Computed values

Experimentally, NaScGe2O6 (C2/c) has a bulk modulus of 79 GPa (single crystal, single-crystal X-ray diffraction in a diamond-anvil cell). According to r²SCAN, NaScGe2O6 (C2/c) has a K0 of 82 GPa.

At the r2SCAN+U level, Ni₅HfO₄(BO₃)₂ (Pnma) shows a K0 of 179 GPa.

At the r2SCAN+rVV10 level, C34H20F4O2 (P-1) shows a K0 of 14 GPa.

According to r²SCAN, Y2Fe17C3 (R-3m) has a K0 of 154 GPa.

According to r²SCAN, RbAlF₄ (rubidium tetrafluoroaluminate) (Pmmn) has a K0 of 50 GPa.

According to r²SCAN, Y₈ZnSe₄S₃ (R3̄m) has a K0 of 80 GPa.

According to r²SCAN, SnNi2SeS2 (C2/m) has a K0 of 54 GPa.

At the r2SCAN+rVV10 level, Zr(BH₄)₄ (P4̄3m) shows a K0 of 8 GPa.

According to r²SCAN, ScZr₂Ni₃Al₃ (Amm2) has a K0 of 137 GPa.

At the r²SCAN level, CsSbBrF3 (P-1) shows a K0 of 15 GPa.

At the r²SCAN level, ordered ZrGe₁.₅Si₀.₅ (Pmma) shows a K0 of 120 GPa.

According to SevenNet-l3i5 (machine-learned potential), NiPtCu₃ (Imm2) has a K0 of 175 GPa.

At the r2SCAN+rVV10 level, ordered MgTe₀.₅S₀.₅ (I4̄2d) shows a K0 of 49 GPa.

At the r²SCAN level, La₃Pd₈Au (R3m) shows a K0 of 109 GPa.

At the r2SCAN+U level, Sr4Fe4O11 (Cmmm) shows a K0 of 150 GPa.

At the GGA-PBE level, PbFeO(BO₃) (Pnma) shows a K0 of 46 GPa.

When CaSnO3 (Pnma) is measured, the bulk modulus is 163 GPa (high-pressure diffraction). At the r²SCAN level, ilmenite-type calcium tin oxide shows a K0 of 138 GPa.

At the GGA-PBEsol level, Sn₂Si₃C₃ (Pm) shows a K0 of 96 GPa.

According to PET-OMat-S (machine-learned potential), BaCaN4 (C2) has a K0 of 51 GPa.

At the r²SCAN level, MnIn₂AlS₆ (C2/c) shows a K0 of 70 GPa.

According to r²SCAN, ordered Hf₀.₂₅Zr₀.₇₅O₂ (P1̄) has a K0 of 193 GPa.

According to r2SCAN+rVV10, Na6ScTa3Si6O24 (P1) has a K0 of 105 GPa.

At the PET-OMat-S (machine-learned potential) level, RhAu5 (C2/m) shows a K0 of 146 GPa.

At the r²SCAN level, HP-LaPdSn shows a K0 of 88 GPa.